Simulation summary

ordered ZnS0.5Te0.25Se0.25 (I-42m) by PBE → mean electron mass 0.12 electron masses
AlAs (aluminium arsenide), uniaxial strain ε = -3.6% along [110] by AM05 → mean electron mass 0.32 electron masses [experimental value: unstrained AlAs (zincblende, F-43m): electron mass = 0.35 m_e (300 K)]
CrSBr, sheet by PW91 (remark: doubtful) → mean electron mass 0.43 electron masses
α-Zr2N2S, -1% (0001) biaxial strain by PBEsol → mean electron mass 0.41 electron masses
ordered Sc0.5Al0.5N (P-4m2) by GLLB-SC → mean electron mass 0.70 electron masses
MgCdZn2S4 (P3m1), 2 + 2 superlattice by PBE → mean electron mass 0.19 electron masses
K2Zn6O7 (P42/mnm), -1.6% (001) biaxial strain by PBEsol → mean electron mass 0.23 electron masses
B2AlN3 (Imm2) by r2SCAN+D4 → mean electron mass 0.40 electron masses
HfNiGe (F-43m) by WC → mean electron mass 0.61 electron masses
ordered Mg0.5Zn0.5Te (P-4m2), +1% (001) biaxial strain by WC → mean electron mass 0.13 electron masses
BiTeCl (bismuth tellurium chloride) (P63mc), uniaxial strain ε = +1.5% along [0001] by r2SCAN+SOC → mean electron mass 0.47 electron masses [experimental value: BiTeCl (P63mc): electron mass = 0.2 m_e (doped, in the basal plane, Shubnikov-de Haas oscillations)]
BaF2 (Fm-3m), on the lattice of PbF2 by PBE → mean electron mass 0.48 electron masses
InAl2BN4 (P-42m) by LDA+SOC → mean electron mass 0.29 electron masses
zinc-blende BP (F-43m), +0.8% uniaxial strain along [001] by PBE+D3(BJ) → mean electron mass 0.31 electron masses [experimental value: unstrained BP (zincblende, F-43m): electron mass = 0.67 m_e (300 K)]
ordered Mg0.5Hg0.5S (P-4m2) by PBEsol → mean electron mass 0.14 electron masses
LiF (Fm-3m) by PBE+D3 → mean electron mass 0.86 electron masses
NaCaI3 (Pnma) by r2SCAN+rVV10 → mean electron mass 0.80 electron masses
RbBaP (F-43m) by r2SCAN+rVV10 → mean electron mass 0.43 electron masses
ZrGeO4 (zirconium orthogermanate) (I41/a) by PBE → mean electron mass 0.85 electron masses
CaAlSiH (P3m1), -3% (0001) biaxial strain by GLLB-SC → mean electron mass 0.34 electron masses
alpha-Ga2O3 (R-3c) by PBE+D3 → mean electron mass 0.23 electron masses [experimental value: Ga2O3 (alpha (corundum, rhombohedral), R-3c): electron mass = 0.297 m_e (film, in the basal plane, infrared ellipsometry)]
wurtzite boron nitride by AM05 → mean electron mass 0.41 electron masses
Ag2ZnTeI2 (P3m1) by r2SCAN+rVV10 → mean electron mass 0.16 electron masses
LiI (Fm-3m), +0.75% biaxial strain in the (001) plane by LDA (remark: doubtful) → mean electron mass 0.58 electron masses
RbHg2AsBr2 (P-4m2), carriers: electrons by HSE06 with spin-orbit coupling where it matters → mean electron mass 0.17 electron masses
antifluorite dirubidium sulfide (Fm-3m), uniaxial strain ε = +2.25% along [001] by PBE+D4 → mean electron mass 0.34 electron masses
Zn2AsPSe6 (R3) by r2SCAN+rVV10 → mean electron mass 0.30 electron masses
wurtzite AlN (P63mc), -1% biaxial strain in the (0001) plane by r²SCAN → mean electron mass 0.32 electron masses
HfZr2SiO8 (Amm2) by PBE → mean electron mass 0.77 electron masses
WSeS (tungsten sulfide selenide) (P-6m2), superlattice with a 2 + 2 repeat by GLLB-SC → mean electron mass 0.43 electron masses
hexagonal La2O2S (P-3m1) by LAK → mean electron mass 1.00 electron masses
beta-cristobalite silicon(IV) oxide (I-42d), -1% (001) biaxial strain by PBEsol → mean electron mass 0.55 electron masses [experimental value: SiO2 (amorphous): electron mass = 0.5 m_e (film, tunnelling effective mass, thermally grown thin oxide, Fowler-Nordheim tunnelling)]